{"compound": "CuInO2(01-12)/CaNb2O4(010) interface", "method": "r2SCAN+rVV10 with HSE06 band edges", "valence band offset (film relative to the substrate) [eV]": -1.68, "conduction band offset (film relative to the substrate) [eV]": -2.09}
{"compound": "Y2ScPd5Al2", "space_group": "P4/mbm", "method": "r2SCAN", "distance between the nearest palladium and aluminum atoms [Å]": 2.50, "distance between the nearest scandium and palladium atoms [Å]": 2.85, "distance between the nearest yttrium and aluminum atoms [Å]": 2.87}
{"compound": "SrAg2ZnIn", "space_group": "Imm2", "method": "r2SCAN", "interband part of Im ε(ω) at a photon energy of 3 eV": 4.3, "interband part of Im ε(ω) at a photon energy of 5 eV": 4.3}
{"compound": "MgHgZn4S6", "space_group": "P3m1, #156", "method": "r2SCAN", "calculated maximum gap around the Fermi energy [eV]": 1.433, "calculated highest occupied to lowest unoccupied eigenvalue gap [eV]": 1.433}
{"compound": "SrO(100)/Ca4As2O(001) interface", "method": "r2SCAN+rVV10 with HSE06 band edges", "valence band offset (film relative to the substrate) [eV]": -2.54, "conduction band offset (film relative to the substrate) [eV]": 0.371}
{"compound": "La2ZrPt3Si4", "space_group": "P-4m2", "method": "r2SCAN", "bare plasma frequency ωpl [eV]": 3.11, "rms band velocity at the Fermi level [×10⁵ m/s]": 4.29, "figure of merit ρ0λ [×10⁻¹⁶ Ω m²]": 24.7, "minimum plasma frequency [eV]": 1.21, "largest principal plasma frequency [eV]": 3.71, "ρλ along the most favorable axis [×10⁻¹⁶ Ω m²]": 17.7}
{"compound": "HgTe", "space_group": "F-43m, #216", "system": "under biaxial strain of -4.5% in the (001) plane", "method": "PBEsol", "cell volume per atom [A^3/atom]": 33.4, "experiment": "unstrained HgTe (F-43m): volume 33.70 Å³/atom (diffraction)"}
{"compound": "Nb10Ga3Sn3", "space_group": "Fmm2", "method": "r2SCAN", "E_f [eV/atom]": -0.33}
{"compound": "arsenolite (As4O6)", "space_group": "Fd-3m, #227", "method": "r2SCAN+rVV10", "E_f [eV/atom]": -1.28, "experiment": "formation enthalpy -312.8 kcal/mol (cubic, senarmontite type, 298 K)"}
{"compound": "NaTlO2", "space_group": "R-3m", "method": "r2SCAN", "specific isochoric heat capacity cv at T = 298 K [J g⁻¹ K⁻¹]": 0.336}
{"compound": "Cs2PdPu3O12", "space_group": "R-3", "method": "r2SCAN+U", "calculated electronic band gap [eV]": 1.17}
{"compound": "ordered Cu2Zn0.5Hg0.5SnSe3Te", "space_group": "Cm, #8", "system": "uniaxially strained by +3% along [010]", "method": "HSE03", "calculated smallest valence-to-conduction band gap at the same k-point [eV]": 0.204}